r2SCAN+U gives monoclinic CrSrNaF₆ (P2₁/c) (remark: the magnetic order is undecided) a largest atomic moment of 2.38 μB, a magnetisation of 0.28 T and a lead of parallel spins over the best other order of 0.0 meV per magnetic atom.
HSE06 predicts that monoclinic BeCaB₂O₅ (C2) has a calculated least direct gap of 7.31 eV.
r2SCAN gives tetragonal SnTiO₄ (I4̄m2) a magnetic moment of 0.0 μB/atom.
r2SCAN+D4 gives trigonal La₂SbI₂ (P3̄m1) a magnetic moment of 0.0 μB/atom.
r2SCAN+rVV10 gives monoclinic Ac₂RaTe₃S₃ (C2/m) a density of 7.05 g/cm³, an energy above competing phases of 14 meV/atom, a cohesive energy of 4.79 eV/atom and a states at Fermi level of 0.11 per eV per atom.
HSE06 predicts that Li2Hf3O7 (P21/m) has a volume of 13 Å³/atom.
When CaTe (Fm-3m) at ambient pressure is measured, the optical gap is 4.1 eV. GW (G₀W₀@PBE) predicts that NaCl-type calcium telluride (pressure: 6 GPa) has a calculated band gap of 2.2 eV.
r2SCAN predicts that the (110) surface of Pd2OCl2 (I41/amd) (another cut) (remark: may be polar) has a surface energy of 1.0 J/m2.
LAK gives rutile MgF2 (P42/mnm) (-2% uniaxial strain along [001]) an electron effective mass of 0.52 m_e.
r2SCAN predicts that tetragonal YC2 (I4/mmm) has a logarithmic mean energy of the phonons that couple in r2SCAN of 24.7 meV, a London penetration depth without defects in r2SCAN of 35 nm, a coherence length without defects in r2SCAN of 285 nm, a spread of the superconducting gap over the Fermi surface in r2SCAN of 22 % and a product of λ and the phonons' mean square energy in r2SCAN of 1181 meV².
r2SCAN+rVV10 gives InHfS3Cl (Pmma) a formation energy of -1.4 eV/atom.
Experiment gives unstrained AlPO4 (phase not stated) a static permittivity of 3 (microwave dielectric ceramic). PBEsol gives tetragonal aluminum orthophosphate (I4̄) (+2% equibiaxial strain in (001)) a static dielectric constant of 4.